Computed values

When Ti2CrPt in Fm-3m is calculated with r²SCAN, the incompressibility is 202 GPa. When Ca5Mg3 in Cmmm is calculated with r²SCAN, the bare intraband plasma frequency ħω_p is 3.37 eV, the lowest bare plasma energy over all polarisations is 3.10 eV, the lowest plasmon energy ħω_pl is 9.33 eV, the localized surface plasmon resonance quality factor −ε1/ε2 at 633 nm is 2.4, the solar absorptivity of the opaque material is 25 % and the visible light transmittance of a 10 nm film is 57 %. We ran r²SCAN+U on a random solid solution of Mo0.25Sn0.75O2 in P42/mnm and found that its ΔH_mix is 10.4 meV atom⁻¹, its symmetric Margules parameter W is 0.166 eV per shared site, its spin magnetisation per atom is 0.17 Bohr magnetons per atom, its ρ is 6.70 g/cm³ and its excess volume relative to Vegard's law is 0.2 %. When Ca6Ni2Ag in Immm is calculated with r²SCAN, the electron population outside the atomic regions per formula unit is 0.86. When Sr2CaV2O8 in R-3m is calculated with HSE, the electronic contribution to the dielectric constant is 3.49, the refractive index is 1.87, the birefringence magnitude is 0.018, the sub-gap reflectivity R is 0.092 and the electronic polarizability is 19.3 Å³ per formula unit. When SrCuZnF6 in C2 is calculated with r²SCAN, the B/G ratio is 2.28, the longitudinal speed of sound is 4.51 km/s, the transverse sound velocity is 2.37 km/s, the Debye-averaged speed of sound is 2.65 km/s, the Debye temperature θD is 330 K and the theoretical minimum κL is 0.90 W/(m K). We ran r²SCAN with HSE06 band edges on La on Sr's site in SrNb2O6 in P21/c (remark: further charges may be stable) and found that its no. of unpaired electrons for defect charge +1 is 0.00 and its no. of unpaired electrons for defect charge 0 is 1. We ran r²SCAN on Ni5In3 in Cmmm (+1.6% biaxial strain in the (010) plane, other dimensions held) and found that its average nearest-neighbor distance is 2.621 Å, its shortest Ni nearest-neighbour distance is 2.587 Å and its longest Ni–X distance (X = first-shell neighbor) is 2.849 Å. When Sc3Cu2Si4 in C2/m is calculated with r²SCAN, the enthalpy of formation is -0.67 eV/atom. We ran HSE on BaPdPtO6 in P312 and found that its theoretical band gap is 0.96 eV. We ran r²SCAN+rVV10 on MnAuTe2 in P21/m and found that its n(Mn 3d) per atom summed over filled states is 5.4, its manganese 3d band centre (filled states only, Fermi level at zero) is -3.43 eV, its n(Au 5d) per atom summed over filled states is 9.7, its gold 5d band centre (filled states only, Fermi level at zero) is -3.63 eV, its n(Te 5s) per atom summed over filled states is 1.9 and its tellurium 5s band centre (filled states only, Fermi level at zero) is -11.56 eV. When halite (common salt) is calculated with GGA-PBEsol (remark: without LO-TO splitting), the highest-frequency Γ mode without LO–TO splitting is 167 1/cm. In experiments on NaCl (Fm-3m), the highest zone-centre phonon is 164 cm⁻¹ (film, far-infrared transmission).